Simulation summary

At the vdW-DF-cx level, Hf3Si2 (P4/mbm) ((001)-plane biaxial strain: -1%) shows a density of states within about 0.2 eV of the Fermi level of 0.702 states/eV per atom, an energy relative to the unstrained cell of 2.765 meV/atom and a mean in-plane stress, positive in tension of -2.667 GPa.
According to LDA+SOC, AlNSc2V (P4/mmm) has a density of states within about 0.2 eV of the Fermi level of 0.688 states/eV per atom, a largest spin moment on one atom of 0.585 μB and a largest orbital moment on one atom, in size of 0.012 μB.
According to rMS-RPBEl, CuMoNi2 (P4/mmm) has a density of states within about 0.2 eV of the Fermi level of 0.724 states/eV per atom and a mean Fermi velocity of 3.715 10⁵ m/s.
At the HSE06 level, AgGa3Zr2 (R-3m) shows a density of states within about 0.2 eV of the Fermi level of 0.343 states/eV per atom.
According to LDA, the CoGeSc (10-10) surface (P-62m) (22.0 Å slab) has a density of states within about 0.2 eV of the Fermi level of 0.726 states/eV per atom.
At the TM level, NTi2Zn MAX phase shows a density of states within about 0.2 eV of the Fermi level of 0.542 states/eV per atom.
According to r2SCAN, Ag4AlSc5 (P4/mmm) has a density of states within about 0.2 eV of the Fermi level of 0.654 states/eV per atom.
According to PBEsol, IrNi3Pt4 (I4/mmm) has a density of states within about 0.2 eV of the Fermi level of 1.526 states/eV per atom, a spin polarisation near the Fermi level of -42.65 % and a largest spin moment on one atom of 0.802 μB.
According to LDA, anti-ThCr2Si2-type BiEr2O2 (I4/mmm) has a density of states within about 0.2 eV of the Fermi level of 5.651 states/eV per atom, a spin polarisation near the Fermi level of -97.19 % and a largest spin moment on one atom of 2.672 μB.
At the OFR2 level, AuInNi (Imma) (under uniaxial strain of +2% in the [010] direction) shows a density of states within about 0.2 eV of the Fermi level of 0.442 states/eV per atom, an energy relative to the unstrained cell of 1.559 meV/atom and a uniaxial stress, positive in tension of 1.514 GPa.
At the HSE06 level, SrY4Ag5 (P4/mmm) (remark: doubtful) shows a density of states within about 0.2 eV of the Fermi level of 0.559 states/eV per atom.
According to LDA, Pd2Ta (Immm) ((001)-plane biaxial strain: +2.4%) (remark: doubtful: the average over energy may be far from the value at the Fermi level itself, and can even change the other way) has a density of states within about 0.2 eV of the Fermi level of 0.596 states/eV per atom.
According to LDA, the AgRu (11-20) surface (R-3m) (8.1 Å slab) has a density of states within about 0.2 eV of the Fermi level of 1.350 states/eV per atom.
At the r2SCAN level, CN2Zr3 (P-3m1) (at the lattice parameters of Ti3CN2) shows a density of states within about 0.2 eV of the Fermi level of 0.239 states/eV per atom, a Drude plasma energy (mean over directions) of 8.491 eV, a Drude plasma energy (in the basal plane) of 8.427 eV, a Drude plasma energy (along c) of 8.617 eV, a resistivity times mean free path, ρλ (mean over directions) of 7.446 10⁻¹⁶ Ω m² and a resistivity times mean free path, ρλ (in the basal plane) of 7.555 10⁻¹⁶ Ω m².
According to GAM, the AgHf (0 0 1) surface (P4/nmm) (19.6 Å slab) has a density of states within about 0.2 eV of the Fermi level of 0.971 states/eV per atom.
At the BLYP level, MgAuCuGa (F-43m) shows a density of states within about 0.2 eV of the Fermi level of 0.259 states/eV per atom and a mean Fermi velocity of 10.84 10⁵ m/s.
At the r²SCAN-L level, hcp gallium (P63/mmc) shows a density of states within about 0.2 eV of the Fermi level of 0.386 states/eV per atom and a mean Fermi velocity of 15.54 10⁵ m/s.
At the HSE06 level, MoNV (P31m) shows a density of states within about 0.2 eV of the Fermi level of 0.534 states/eV per atom.
At the PBEsol level, Cs2FN2 (C2/m) shows a density of states within about 0.2 eV of the Fermi level of 0.478 states/eV per atom.
According to AM05, AlIr3Ti2 (P4/mmm) has a density of states within about 0.2 eV of the Fermi level of 0.605 states/eV per atom.
At the LDA level, STi2 (P63/mmc) shows a density of states within about 0.2 eV of the Fermi level of 0.676 states/eV per atom.
According to HISS, GaPd3 (P63/mmc) (at the lattice parameters of Pd3Al) has a density of states within about 0.2 eV of the Fermi level of 0.243 states/eV per atom.
According to SCAN+rVV10, an atomically thin sheet of ordered Hf0.5Ti0.5Se1.75Te0.25 (Pm) (2L) has a density of states within about 0.2 eV of the Fermi level of 0.193 states/eV per atom.
At the BEEF-vdW level, AsBi2La4N2 (C2/m) (remark: doubtful) shows a density of states within about 0.2 eV of the Fermi level of 0.285 states/eV per atom.
Experiment gives Ba2MnO6Te (Fm-3m) an ordered moment of 4.34 μB (for Mn, 2.1 K, neutron powder diffraction). At the PBEsol level, Ba2MnO6Te (P4/mmm) shows a density of states within about 0.2 eV of the Fermi level of 0.129 states/eV per atom, a spin polarisation near the Fermi level of 37.16 % and a largest spin moment on one atom of 3.083 μB.
At the r²SCAN+rVV10 level, Cu2GePY (I4mm) (at the lattice parameters of YRu2GeP) (remark: doubtful) shows a density of states within about 0.2 eV of the Fermi level of 0.358 states/eV per atom.
At the optB88-vdW level, Al2Pd (Fm-3m) ((001)-plane biaxial strain: +3.6%) shows a density of states within about 0.2 eV of the Fermi level of 0.403 states/eV per atom, a mean Fermi velocity of 10.20 10⁵ m/s, an energy relative to the unstrained cell of 17.73 meV/atom and a mean in-plane stress, positive in tension of 4.323 GPa.
According to HSE06, TiHf3Mo2C3 (P3m1) has a density of states within about 0.2 eV of the Fermi level of 0.519 states/eV per atom.
At the HSE06 level, hexagonal molybdenum phosphide (sheared by +2.4% between the [11-20] and [0001] axes) shows a density of states within about 0.2 eV of the Fermi level of 0.288 states/eV per atom, a mean Fermi velocity of 7.876 10⁵ m/s, an energy relative to the unstrained cell of 4.848 meV/atom and a shear stress of 4.598 GPa.
According to HISS+SOC, ordered Hf0.5Ti0.5Ge2 (Amm2) ((001)-plane biaxial strain: -1.2%) has a density of states within about 0.2 eV of the Fermi level of 0.209 states/eV per atom, an energy relative to the unstrained cell of 4.463 meV/atom and a mean in-plane stress, positive in tension of -3.650 GPa.
At the PBEsol level, AgBa5Zn4 (P4/mmm) shows a density of states within about 0.2 eV of the Fermi level of 0.883 states/eV per atom, a shear modulus (Hill average) of 14.95 GPa, a Young's modulus (Hill average) of 37.42 GPa, an elastic constant C11 of 39.85 GPa, an elastic constant C12 of 16.53 GPa and an elastic constant C13 of 18.75 GPa.
At the LDA level, Pt2S2Se4Ti (C2/m) shows a density of states within about 0.2 eV of the Fermi level of 0.355 states/eV per atom.